## Li₂AlF₆ (P3̄m1)
SevenNet-l3i5 (machine-learned potential) results
volume: 18 Å³ per atom

## AcAgOSe (P4/nmm)
DFT (LDA) results
volume: 20 Å³ per atom

## ordered Ga₀.₂₅Al₀.₇₅N (C2/m), at 4 GPa
DFT (r2SCAN) results
volume: 8 Å³ per atom

## GaGeAsS (P3m1)
r²SCAN+rVV10 results
volume: 23 Å³ per atom

## Zn₂GeS₄ (I4̄2m)
DFT-PBEsol results
volume: 21 Å³ per atom

## ordered Si₀.₅Sn₀.₅ (Imm2), at 4 GPa
DFT (r2SCAN) results
volume: 27 Å³ per atom

## Cs₂PuO₄ (I4/mmm)
r²SCAN+U results
volume: 20 Å³ per atom

## C₃H₈N₂O₆Zn (P2₁2₁2₁)
r²SCAN+rVV10 results
volume: 10 Å³ per atom
experimental value: volume = 10.02 Å³/atom (120 K, diffraction)

## ordered W₀.₅Mo₀.₅Si (P4mm)
DFT (r2SCAN) results
volume: 14 Å³ per atom

## RbCuSbCl₅ (C2/c)
r²SCAN+rVV10 results
volume: 29 Å³ per atom

## CoPt₃Ni₂ (C2/m)
r²SCAN+rVV10 results
volume: 13 Å³ per atom

## VRuSb (P6₃/mmc), no spin
DFT (r2SCAN) results
volume: 16 Å³ per atom

## CaCu₂AlSi (Imm2)
DFT (r2SCAN) results
volume: 17 Å³ per atom

## ordered LiGaSTe₀.₅Se₀.₅ (P1)
hybrid DFT (HSE06) results
volume: 23 Å³ per atom

## NbSn2PtTe8 (P2/m)
HSE06+D3(BJ) results
volume: 27 Å³ per atom

## CH₅NO₂ (Pc), at 2 GPa
HSE06+D3 results
volume: 8 Å³ per atom

## RbZnAuTe2 (Cmme), +2.4% biaxial strain in the (010) plane
CHGNet 0.3.0 (machine-learned potential) results
volume: 36 Å³ per atom

## Mg₃LiHg₂ (P4/mmm)
OFR2 results
volume: 20 Å³ per atom

## ordered Hg₀.₅Cd₀.₂₅Zn₀.₂₅Se₀.₂₅S₀.₇₅ (P2₁)
r²SCAN+rVV10 results
volume: 24 Å³ per atom

## SrMg₃Ag₂ (P6/mmm)
rev-vdW-DF2 results
volume: 24 Å³ per atom

## ordered Mg₀.₅Zn₀.₅Se (I4̄2d)
WC results
volume: 25 Å³ per atom

## Bi₂Mg₁₆O₁₉ (Aem2)
r²SCAN+U results
volume: 10 Å³ per atom

## Ca₂MnTcN₄ (Pmmn)
DFT (r2SCAN) results
volume: 14 Å³ per atom

## NaLaRuH6 (F-43m)
SCAN+rVV10 results
volume: 11 Å³ per atom